Calculated properties

1. Rb₂Np₃IrO₁₂ in R3̄m: HSE06 hybrid DFT calculated electronic band gap 0.98 eV
2. Mn3Ir in Pm-3m: HSE06 hybrid DFT calculated electronic band gap 0.00 eV [measured: band gap = 0 eV (L12 (AuCu3 type), metallic, no gap)]
3. CaBSbO₅ in P3₁21: r2SCAN meta-GGA calculated electronic band gap 1.99 eV
4. ZrTiNi₂Pd₂ in Cmm2, 2 + 2 superlattice: TM calculated electronic band gap 0.00 eV
5. Ag₁₆Be₇NiGe₈S₃₂ in C2: r2SCAN meta-GGA calculated electronic band gap 0.91 eV
6. Cu₃Be₂B₃Te₈ in P4̄: HSE06 hybrid DFT calculated electronic band gap 1.77 eV
7. Nb3Ti4Ge4 in Immm, on the lattice of Nb3Co4Ge4: N12 calculated electronic band gap 0.00 eV
8. Na₂Cu₂PuTe₄ in C2/m: HSE06 hybrid DFT calculated electronic band gap 0.00 eV
9. Zr₂Co₃Pt₃ in Pmmm: r2SCAN meta-GGA calculated electronic band gap 0.00 eV
10. Sr₁₀(O₂)(PO₄)₆ in P6̄: HSE06 hybrid DFT calculated electronic band gap 4.20 eV
11. rubidium hexafluorobromate in R3̄m: GW (G0W0@r2SCAN) calculated electronic band gap 7.46 eV
12. vacancy-ordered double perovskite rubidium hexachlorostannate, +2% uniaxial strain along [001], other dimensions held: HSE06 hybrid DFT calculated electronic band gap 3.87 eV [measured: unstrained Rb2SnCl6 (Fm-3m): optical gap = 4.42 eV (powder, diffuse reflectance)]
13. Mg₄Pt₂GaSn in P6̄m2: r2SCAN meta-GGA calculated electronic band gap 0.00 eV
14. BiCmO₂Cl₂ in P4mm: HSE06 hybrid DFT calculated electronic band gap 3.64 eV
15. CsEr₃Se₅ in Pnma: HSE06 hybrid DFT (remark: 4f levels left out) calculated electronic band gap 2.24 eV
16. calcium metasilicate in Imma: GW (G0W0@r2SCAN) calculated electronic band gap 6.76 eV
17. Nb2AuC in R-3m, +0.5% biaxial strain in the (10-10) plane: PBEsol+DMFT calculated electronic band gap 0.00 eV
18. NaO2Cl in Cmcm: DFT (PBEsol) calculated electronic band gap 1.97 eV
19. Ca(NH₃)₂Cl₂ in Imma: HSE06 hybrid DFT calculated electronic band gap 6.47 eV
20. zinc cyanamide in I4̄2d: HSE06@PBE calculated electronic band gap 4.88 eV [measured: band gap = 4.32 eV (indirect gap)]
21. In₅SbAs₄ in I4/mmm, at 1 GPa: r2SCAN meta-GGA calculated electronic band gap 0.00 eV
22. RbK₂OI in P4/mmm: HSE06 hybrid DFT calculated electronic band gap 2.02 eV
23. Na₃Li₃CdCl₈ in R3̄m: HSE06 hybrid DFT calculated electronic band gap 5.63 eV
24. SrNbO₃ in P4/mbm: r2SCAN meta-GGA calculated electronic band gap 0.00 eV
25. Sc2Ir6B in Fm-3m: HSE12s calculated electronic band gap 0.00 eV
26. C₈H₁₉NO₈ in P1̄: HSE06 hybrid DFT calculated electronic band gap 6.54 eV
27. AlW₄S₈ in F4̄3m: HSE06 hybrid DFT calculated electronic band gap 0.46 eV
28. Pt₂NiPdS₈ in P1̄: PBEsol+DMFT calculated electronic band gap 0.00 eV
29. CsSnBi in P3m1: HSE06 hybrid DFT calculated electronic band gap 0.25 eV
30. NaYZn(SO4)3 in R3c: HSE06 hybrid DFT calculated electronic band gap 6.63 eV
31. Ca₂N₂H in C2/c: DFT (PBEsol) calculated electronic band gap 0.00 eV
32. ZrRhCuSi₂ in I4̄m2: HISS calculated electronic band gap 0.00 eV